| Crystal | Symmetry | Case | measured | Method | Result |
|---|---|---|---|---|---|
| CrOs<sub>2</sub>Be | Fm-3m, #225 | - | - | DFT (r2SCAN) | theoretical density 15.23 g cm⁻³; decomposition energy (negative if stable) 133 meV atom⁻¹; cohesive energy E<sub>c</sub> 5.88 eV atom⁻¹; N(E<sub>F</sub>) 0.70 per eV per atom |
| BaS<sub>3</sub> | P-42<sub>1</sub>m, #113 | - | - | diffusion Monte Carlo on cohesion (with LDA's fixed nodes) | DMC atomization energy per atom 4.01 eV atom⁻¹ |
| RhPt2Bi3 | P3m1 | no spin | - | r2SCAN+D4 | E<sub>form</sub> -0.11 eV atom⁻¹ |
| SrNiSn2 | Cmcm | - | - | DFT (r2SCAN) | theoretical density 6.54 g cm⁻³; decomposition energy (negative if stable) -13 meV atom⁻¹; cohesive energy E<sub>c</sub> 3.76 eV atom⁻¹; N(E<sub>F</sub>) 0.49 per eV per atom |
| Ba<sub>2</sub>Pt<sub>2</sub>Sn | Fdd2, #43 | - | - | DFT (r2SCAN) | E<sub>form</sub> -0.89 eV atom⁻¹ |
| zinc-blende BP | - | +0.75% biaxial strain in the (110) plane | BP (F-43m): smallest direct gap = 4.25 eV (film, photo- and electroreflectance) | HSE06@PBE | calculated direct gap E<sub>g</sub>,dir 4.154 eV |
| BiNbO4 | Cc | - | BiNbO4 (P-1): band gap = 3.36 eV (powder, diffuse reflectance) | hybrid DFT (HSE06) | calculated minimum direct band gap 4.24 eV |
| IrIn<sub>3</sub> | P4<sub>2</sub>/mnm, #136 | - | - | DFT (r2SCAN) | total magnetic moment per atom 0.00 μB per atom |
| Sc<sub>2</sub>ZrNi<sub>2</sub> | R-3, #148 | - | - | DFT (r2SCAN) | theoretical density 5.49 g cm⁻³; cohesive energy E<sub>c</sub> 4.94 eV atom⁻¹; N(E<sub>F</sub>) 1.18 per eV per atom |
| ordered Na<sub>0.5</sub>Li<sub>0.5</sub>CoO<sub>2</sub> | P6<sub>3</sub>/mmc, #194 | - | - | r2SCAN+rVV10 | total magnetic moment per atom 0.00 μB per atom |
| KMnS<sub>2</sub> | I-42d, #122 | - | - | DFT (r2SCAN) | E<sub>form</sub> -1.10 eV atom⁻¹ |
| Ti3Co5Ga3 | P3m1 | - | - | DFT (PBE) | theoretical density 7.47 g cm⁻³; decomposition energy (negative if stable) 6 meV atom⁻¹; cohesive energy E<sub>c</sub> 4.94 eV atom⁻¹; N(E<sub>F</sub>) 0.12 per eV per atom |
| IrZnAl | Fdd2, #43 | - | - | DFT (r2SCAN) | total magnetic moment per atom 0.00 μB per atom |
| CdZnSe2 | P3m1 | - | - | DFT (PBEsol) | mean atomic volume 25.2 Å³/atom |
| GaVO4 | Imma | - | - | DFT (r2SCAN) | theoretical density 5.03 g cm⁻³; decomposition energy (negative if stable) 29 meV atom⁻¹; cohesive energy E<sub>c</sub> 5.45 eV atom⁻¹ |
| LiSb3O8 | P21/c | - | - | r2SCAN, averaged at 300 K | ⟨m<sub>h</sub>*⟩ 1.73 mₑ |